First-principles data

[r2SCAN+rVV10] Cs4Bi2O5 in C2/m, no. 12, (201) surface plane: surface energy = 0.2 J/m²
[r2SCAN meta-GGA] Ba3Ag4Zn2 in C2/m, no. 12: electrons per atom (filled shells, Ba 5p) = 6.0, band centre from the Fermi level (filled shells, Ba 5p) = -14.17 eV, electrons per atom (filled shells, Ag 4d) = 9.9, band centre from the Fermi level (filled shells, Ag 4d) = -5.03 eV, electrons per atom (filled shells, Zn 3d) = 10, band centre from the Fermi level (filled shells, Zn 3d) = -7.55 eV
[r2SCAN meta-GGA] NbCoCuAl in F-43m, no. 216: volume = 13 Å³ per atom
[r2SCAN meta-GGA] Mg3ZnO4 in C2/m, at 6 GPa: mean lattice thermal conductivity at 300 K = 19.39 W/(m K), mean lattice thermal conductivity at 300 K with a single isotope of each element = 20.52 W/(m K)
[GLLB-SC] PbZn4Se5 in Imm2, no. 44: electron effective mass = 0.74 electron masses
[HSE06+D3(BJ)] Bi2S2Te in C2/m, no. 12: volume = 27 Å³ per atom
[r2SCAN with HSE06 band edges] Mg2InPN4 in Pmn21, no. 31, Zn_{In} center, equilibrated with the crystal's decomposition phases (remark: further charges may be stable): formation energy with Fermi level at valence band top (charge 0) = 1.57 eV, formation energy with Fermi level at valence band top (charge -1) = 2.34 eV
[r2SCAN+U] Ca4MnF10 in R-3m, no. 166, (01-15) surface plane, top layer 5 F, then Ca4Mn, from the bulk band edges: surface ionization energy = 6.5 eV
[r2SCAN meta-GGA] ScCoSi3 in I4mm, no. 107: interband ε2 (0.5 eV) = 48, interband ε2 (0.75 eV) = 34, interband ε2 (1 eV) = 27, interband ε2 (1.25 eV) = 33, interband ε2 (1.5 eV) = 39, interband ε2 (2 eV) = 29
[r2SCAN meta-GGA] Cr3Ga4 in C2/m, no. 12: volume = 16 Å³ per atom; vs experimental value: volume = 14.53 Å³/atom (diffraction)
[DFT-LDA] Pt9AlSn2 in P4/mmm, neutral Pt vacancy (site 3 of 4), 24-atom cell: density of states within about 0.4 eV of the Fermi level = 0.448 states/eV per atom
[r2SCAN meta-GGA] Cs2BaOs3O12 in R-3m, no. 166: permittivity at 633 nm (ε1) = 5.3, permittivity at 633 nm (ε2) = 0.24
[HSE06 hybrid DFT] C8H13ClN2O4Pd in P21/m, no. 11: theoretical band gap = 5.4 eV
[HSE06 hybrid DFT] BaCrSeO6 in C2, no. 5: theoretical least direct gap = 2.89 eV
[r2SCAN meta-GGA] SrMnNiGe2 in I-4m2, no. 119: shear modulus = 45.2 GPa, Young's modulus = 112 GPa, Poisson ratio = 0.24, density = 6.13 g/cm³, hydrostatic bulk modulus = 72.3 GPa, universal anisotropy index = 0.25
[GAM] Ga2Al2NAs3 in P-4m2, no. 115: median energy of the optical transitions = 4.465 eV
[r2SCAN+rVV10] Na4SrAs2 in R-3m, no. 166: energy above hull = 38 meV/atom, cohesive energy = 2.53 eV/atom, density = 3.12 g/cm³
[r2SCAN meta-GGA] ZrF4 in P-1: bulk modulus = 79 GPa
[HSE06 hybrid DFT] NiInO3 in R3, no. 146 (remark: the magnetic order is undecided): largest atomic moment = 1.66 μB, magnetisation = 0.22 T, lead of parallel spins over the best other order = 1 meV per magnetic atom
[HSE06 hybrid DFT] PbFeP2O7 in P21/c, no. 14: theoretical least direct gap = 4.09 eV, theoretical band gap with spin-orbit coupling = 3.74 eV
[r2SCAN with HSE06 band edges] KLiYF5 (KLYF) in P21/c, no. 14, H_{i} center, defect formation energy minimized over growth conditions: formation energy with Fermi level in mid gap = 1.28 eV
[HSE06 hybrid DFT] cubic boron antimonide: theoretical band gap = 1.2 eV
[r2SCAN meta-GGA] CuSeO4 (copper selenate) in P-1, no. 2: vibrational free energy (50 K) = 73 meV/atom, vibrational free energy (100 K) = 71 meV/atom, vibrational free energy (200 K) = 60 meV/atom, vibrational free energy (298 K) = 42 meV/atom, vibrational free energy (600 K) = -47 meV/atom, vibrational free energy (1000 K) = -219 meV/atom
[r2SCAN meta-GGA] wurtzite CdS in P63mc: magnetic moment = 0.0 μB per atom
[r2SCAN+rVV10] Ba2AuHfTe5 in Cmc21, no. 36: plasma frequency = 1.55 eV, rms Fermi velocity = 3.38 ×10⁵ m/s, resistivity times mean free path = 74.1 ×10⁻¹⁶ Ω m², lowest plasma frequency = 0.43 eV, highest plasma frequency = 2.27 eV, resistivity times mean free path along best axis = 35.5 ×10⁻¹⁶ Ω m²
[r2SCAN meta-GGA] Mg3PdGa3 in C2/m, no. 12: field gradient Vzz (Pd) = -5.61 ×10²¹ V/m², field gradient's asymmetry (Pd) = 0.72, quadrupole coupling size (Pd) = 89.6 MHz, highest NQR line (Pd) = 24.8 MHz
[r2SCAN+rVV10] Mg4BeSe5 in I-4, no. 82: shear modulus = 22 GPa, Young's modulus = 58 GPa
[HSE06+SOC] Sr4Mg3F14 in P-62m, no. 189, electrons as charge carriers: highest power factor over relaxation time (300 K) = 3.1 ×10¹⁰ W/(m K² s), highest power factor over relaxation time (600 K) = 8.5 ×10¹⁰ W/(m K² s), highest power factor over relaxation time (900 K) = 15 ×10¹⁰ W/(m K² s)
[r2SCAN meta-GGA] CaTe2O5 in P21/c, no. 14: elastic constant (C11) = 80.2 GPa, elastic constant (C12) = 5.8 GPa, elastic constant (C13) = 31.1 GPa, elastic constant (C22) = 58.7 GPa, elastic constant (C23) = 11.7 GPa, elastic constant (C33) = 65.0 GPa
[HSE06+SOC] Sr4PdTi3O12 in P-1, no. 2, electrons as charge carriers: highest power factor over relaxation time (with a coefficient of at least 100 microvolt per K, 600 K) = 15 ×10¹⁰ W/(m K² s), highest power factor over relaxation time (with a coefficient of at least 100 microvolt per K, 900 K) = 33 ×10¹⁰ W/(m K² s)
[r2SCAN meta-GGA] Ti3TaGa2C2 in P3m1, no. 156: mean interband ε2 from 800 to 2500 nm = 28
[r2SCAN meta-GGA] AcPuN2Br in P21/m, no. 11: sizes of spin moments (with spin-orbit coupling, Pu) = 3.34 μB